Simulation summary

## WMnO₄ in P2₁/c
r2SCAN+U results
volume: 12 Å³ per atom
lab value: WMnO4 (P2/c): volume 11.58 Å³/atom (diffraction)

## NiCuAc₂O₆ in Fm-3m
r2SCAN+U results
volume: 12 Å³ per atom

## MoWV₆ in P4/mmm
r2SCAN results
volume: 14 Å³ per atom

## Ti₂LiNa₃Se₆ in C2/m
r2SCAN results
volume: 22 Å³ per atom

## PuTl₂I₂Br₄ in Immm
r2SCAN+rVV10 results
volume: 37 Å³ per atom

## perovskite NaSbO3 in Pnma
r2SCAN results
volume: 11 Å³ per atom
lab value: volume 11.21 Å³/atom (diffraction)

## ZrTiCN in P4mm
OFR2 results
volume: 11 Å³ per atom

## SnCa₂O₄ in Fddd
PBEsol results
volume: 15 Å³ per atom
lab value: SnCa2O4 (Pbam): volume 13.02 Å³/atom (diffraction)

## MnZnO₃ in C2/m
r2SCAN+U results
volume: 10 Å³ per atom

## Sc5Co4Pd in P4/mmm
PBEsol results
volume: 15 Å³ per atom

## Ni₂Y₃Ge₄ in C2/m
r2SCAN results
volume: 19 Å³ per atom

## FeLa₂C₂ in Pnma
r2SCAN results
volume: 18 Å³ per atom

## SnP2Se3S3 in R3
HSE06+D3 results
volume: 23 Å³ per atom

## AlIn₄PAs₄ in Imm2, at 4.5 GPa
PBEsol results
volume: 25 Å³ per atom

## NiCuLaGe₂ in I-4m2
WC results
volume: 17 Å³ per atom

## VTlK₂Se₄ in I-42m, at 1 GPa
r2SCAN results
volume: 29 Å³ per atom

## MoTiNb₂ in Cmm2
PBEsol results
volume: 17 Å³ per atom

## Sc₂Rb₂Sb₂O in I4/mmm
r2SCAN+rVV10 results
volume: 27 Å³ per atom

## Os₄Cd₃CuO₁₃F in Cm
r2SCAN+U results
volume: 12 Å³ per atom

## InScY₂N₄ in Cmmm, +1.2% biaxial strain in the (001) plane
TM results
volume: 14 Å³ per atom

## tetragonal PtS, +1% uniaxial strain along [100]
rVV10 results
volume: 20 Å³ per atom
lab value: unstrained PtS (P42/mmc): volume 18.36 Å³/atom (diffraction)

## Sc₆TeO₁₂ in R-3
r2SCAN results
volume: 11 Å³ per atom

## Ti2Fe2Rh2InAl in P-4m2
r2SCAN results
volume: 14 Å³ per atom

## SnIn₄Au₅ in I4/m
r2SCAN results
volume: 23 Å³ per atom